formula, symmetry, case, theory, remark, result, lab value
amorphous La2O3, -, "Zn on La's site, mean over sites", DFT-HSE06, this method missed its lab check; a learned potential made the glass, "vertical charge transition level above the VBM, charge 0 to -1 2.38 eV; vertical (Franck–Condon) 0 → -1 transition level below the CBM 2.38 eV", -
triclinic C₁₄H₁₁N₃S₂, "P1̄, triclinic", -, r²SCAN with spin–orbit coupling, -, SOC-induced valence-band spin splitting 0.00 meV; coefficient α of the SOC-induced valence-band spin splitting 0.00 eV Å; conduction band spin-splitting energy 0.00 meV; spin-splitting coefficient α for conduction electrons 0.00 eV Å, -
matlockite-type barium chloride fluoride, -, -, DFT-HSE06, -, theoretical smallest direct gap 6.84 eV; mass density 4.50 g/cc; energy above the convex hull of competing phases -40 meV/atom, "density = 4.51 g/cm³ (tetragonal, 291 K)"
MgAl2S4, R-3m, at 300 K, r²SCAN+rVV10, -, median free path of the heat carriers 59 nm; v_median of heat-carrying phonons 3.2 km/s; median phonon lifetime (heat-carrying modes) 14 ps, -
orthorhombic TiK₄SiAs₄, "I222, orthorhombic", "gap: HSE06, wavelength: 589, thickness: 500", "an independent-particle absorption spectrum (r²SCAN, shifted to HSE06's gap)", -, theoretical offset of the absorption edge above Eg 0.41 eV; n(589 nm) 3.08; Δn(589 nm) 1.386, -
monoclinic CuCaF₆, "C2/m, monoclinic", -, DFT-r2SCAN, -, distance to the convex hull 62 meV/atom; E_coh 3.77 eV/atom; mass density 3.79 g/cc, -
monoclinic Ga₉Rh₂, "P2₁/c, monoclinic", -, DFT-r2SCAN, -, shear elastic modulus 55.7 GPa; E 141 GPa; Poisson ratio 0.26; mass density 7.71 g/cc; bulk modulus under hydrostatic loading 96.7 GPa; universal elastic anisotropy (AU) 0.54, -
CaSb2O4, C2/m, holes, HSE06 with spin–orbit coupling, -, largest ratio of power factor to scattering time at 600 K with a thermopower of at least 100 μV/K in magnitude 16 ×10¹⁰ W/(m K² s), -
rhombohedral perovskite CuLaO₃, -, -, r²SCAN+U, -, mass density 7.21 g/cc; energy above the convex hull of competing phases 14 meV/atom, -
hexagonal Al₁₃Au₉Y₄, "P6̄m2, hexagonal", -, DFT-r2SCAN, -, mean atomic volume 18.6 Å^3/atom, -
trigonal MoV₂S₅Te, "P3m1, trigonal", -, rVV10, -, mean atomic volume 19.3 Å^3/atom, -
Ni₂Si(100) on BaTiF₆(101̄0), -, -, r²SCAN+rVV10 with HSE06 band edges, this method failed a lab check: a barrier's change between two metals on one substrate, n-type barrier height 0.588 eV; p-type barrier height 6.05 eV, -
monoclinic RuCaO₄F, "C2/m, monoclinic", -, DFT-r2SCAN, -, CBM effective mass 4.10 m₀, -
AuSn(101̄0) on ZnGeAs₂(101), -, -, r²SCAN+rVV10 with HSE06 band edges, this method failed a lab check: a barrier's change between two metals on one substrate, n-type barrier height 0.65 eV; p-type barrier height 0.37 eV, -
NiCuZnAl, F-43m, -, DFT-r2SCAN, -, Ni 3d contribution to N(EF) in states per eV per Ni atom 0.45; Cu 3d contribution to N(EF) in states per eV per Cu atom 0.079; Zn 3d contribution to N(EF) in states per eV per Zn atom 0.011; Al 3p contribution to N(EF) in states per eV per Al atom 0.36, -
orthorhombic TiY₂O₅, -, Ti interstitial, r²SCAN with HSE06 band edges, further charges may be stable, number of unpaired electrons (q = +4) 0.00; number of unpaired electrons (q = +3) 1; number of unpaired electrons (q = +2) 2; number of unpaired electrons (q = +1) 1, -
monoclinic La₂C₃N₆, "C2/m, monoclinic", -, DFT-HSE06, -, theoretical bandgap energy 3.80 eV, -
cubic Cu₃Tb₃Sb₄, "I4̄3d, cubic", temp. 600 K, DFT-r2SCAN, -, wavenumber below which modes carry 50% of the heat in a polycrystal with 100 nm grains 43 1/cm; wavenumber below which modes carry 90% of the heat in a polycrystal with 100 nm grains 119 1/cm, -
monoclinic Sn₆CoSb, "C2/m, monoclinic", -, DFT-r2SCAN, -, Fermi-level DOS including spin-orbit effects 0.35 per eV per atom, -
Cmcm YBO3(100) on P42/mnm TiO2(110), -, -, r²SCAN+rVV10 with HSE06 band edges, -, barrier height for holes going from YBO₃ to TiO₂ -0.254 eV; barrier height for electrons going from TiO₂ to YBO₃ 3.49 eV, -
naldrettite (Pd₂Sb), -, -, DFT-r2SCAN, -, mean Bader effective charge QB of Pd -0.26 e; mean Bader effective charge QB of Sb 0.53 e, -
AcGa3(BO3)4, R32, -, DFT-r2SCAN, -, energy separation between the two highest valence bands 0.35 eV, -
orthorhombic GaNiMg₁₄, "Amm2, orthorhombic", -, DFT-r2SCAN, -, "hyperbolic spectral bandwidth Δ(ħω) 0.00 eV; mean ε2 over 800–2500 nm (interband only, no Drude term) 74", -
trigonal Ga₂Ca₂Se₅, "P3̄m1, trigonal", -, PET-MAD-S 1.6+D3(BJ) (machine-learned potential), -, frequency of the lowest Γ-point optical mode (negative values denote imaginary frequencies) 33.26 1/cm, -
monoclinic Pd₂BaTe₄, "P2₁/m, monoclinic", -, r²SCAN+rVV10, -, theoretical smallest direct gap 0.53 eV; theoretical fundamental gap including spin–orbit effects 0.32 eV, -
tetragonal CuAg₂SbS₄, "I4̄2m, tetragonal", -, DFT-r2SCAN, -, formation energy per atom -0.20 eV/atom, -
orthorhombic neodymium orthoborate, -, -, DFT-r2SCAN, -, "r2SCAN full-QHA average linear CTE at room temperature 12.6 10⁻⁶/K; proportion of the positive part of the thermal expansion coefficient α at room temperature cancelled by phonons with Grüneisen parameter γ < 0, from the r2SCAN functional 0.00 %; minimum principal CTE α_min at room temperature (r2SCAN) 7.4 10⁻⁶/K; highest linear thermal expansivity over all directions at room temperature from r2SCAN 18.4 10⁻⁶/K; r2SCAN thermal expansion anisotropy α_max − α_min over the three axes at room temperature 11.0 10⁻⁶/K; thermal expansion coefficient along the axis of lowest expansion at room temperature calculated with r2SCAN 7.4 10⁻⁶/K", -
orthorhombic C₂Si₃, "Imma, orthorhombic", -, MEAM (force field), doubtful: it relaxed to a cell whose proportions differ from the given one's by over 8%, mean atomic volume 12.7 Å^3/atom, -
cubic FeBaO₃, "Pm3̄m, cubic", at a pressure of 1.5 GPa, DFT-r2SCAN, -, net spin moment 0.80 μB per atom, "FeBaO3 (cubic perovskite, Pm-3m) at ambient pressure: saturation moment per atom = 0.7 μB (powder, in a saturating field, magnetisation)"
triclinic C₂₄H₂₈B₂N₁₆O₂Sr, "P1̄, triclinic", -, r²SCAN+rVV10, -, distance to the convex hull 175 meV/atom; E_coh 4.99 eV/atom; mass density 1.49 g/cc, -
hexagonal AgCaP, "P6̄2m, hexagonal", Ca-site Er, r²SCAN with HSE06 band edges, 4f levels left out, charge-state transition level (1+/0) referenced to the VBM 0.15 eV; donor ionization energy (1+/0) 0.01 eV, -
orthorhombic Sn₄NaCs₃, "Cmcm, orthorhombic", -, DFT-r2SCAN, -, mean atomic volume 43.8 Å^3/atom, -